{"compound": "Al2Ca2SrN4", "space_group": "#5", "method": "an estimate of Ce³⁺'s light (PBEsol ΔSCF and a learned potential's force constants, scaled to measurement)", "estimated energy of Ce³⁺'s 5d-4f emission [eV]": 1.67}
{"compound": "Y3Rb2BO4N2", "space_group": "#194", "method": "an estimate of Ce³⁺'s light (PBEsol ΔSCF and a learned potential's force constants, scaled to measurement)", "estimated energy of Ce³⁺'s 5d-4f emission [eV]": 2.17}
{"compound": "CaLu2O4", "space_group": "Pnma", "method": "an estimate of Ce³⁺'s light (r2SCAN+U ΔSCF and a learned potential's force constants, scaled to measurement)", "estimated energy of Ce³⁺'s 5d-4f emission [eV]": 2.49}
{"compound": "Al2CaSiO6", "space_group": "#14", "method": "an estimate of Ce³⁺'s light (PBEsol ΔSCF and a learned potential's force constants, scaled to measurement)", "estimated energy of Ce³⁺'s 5d-4f emission [eV]": 3.27}